First-principles data

DFT (r2SCAN) predicts that ε-Ti2N (space group P42/mnm) (+1.6% uniaxial strain along [110]) has a calculated bandgap of 0.00 eV.
HSE06@PBE predicts that monoclinic GeSi₂N₄ (space group P2₁/m) has a calculated bandgap of 5.22 eV.
r2SCAN+D3(BJ) predicts that tetragonal Ga₂S₂Te (space group I4₁md) has a calculated bandgap of 2.40 eV.
hybrid DFT (HSE06) predicts that CaMgTi2O6 (space group R3) has a calculated bandgap of 5.26 eV.
hybrid DFT (HSE06) predicts that tetragonal Zn₅O₄Cl₂ (space group P4̄m2) has a calculated bandgap of 2.62 eV.
Measurements on unstrained Mg3Sb2 (α, P-3m1) find a band gap of 0.82 eV (298 K). GW (G0W0@PBEsol) predicts that α-magnesium antimonide ((0001) plane strained biaxially by -0.75%) has a calculated bandgap of 0.61 eV.
DFT (PBEsol) gives a tetragonal TaVWSi₆(1 1 0) slab (space group I4mm) (9.0 Å thick) a calculated bandgap of 0.00 eV.
Measurements on SrCuSeF (P4/nmm) find a band gap of 2.8 eV (film, UV-vis-NIR optical transmission). HSEsol gives tetragonal SrCuSeF (space group P4/nmm) a calculated bandgap of 2.49 eV.
r2SCAN+rVV10 predicts that cubic Hf₂ReCu (space group Fm3̄m) has a calculated bandgap of 0.00 eV.
Measurements on ZnGeP2 (I-42d) find a band gap of 2.2 eV (chalcopyrite, 0 K, direct). hybrid DFT (HSE06) gives chalcopyrite ZnGeP2 (space group I-42d) a calculated bandgap of 1.93 eV.
hybrid DFT (HSE06) gives GeSiC2 (space group P-6m2) (-2% uniaxial strain along [1-100]) a calculated bandgap of 2.15 eV.
DFT (PBE) predicts that orthorhombic W₃GeSn₅ (space group Fmm2) has a calculated bandgap of 0.00 eV.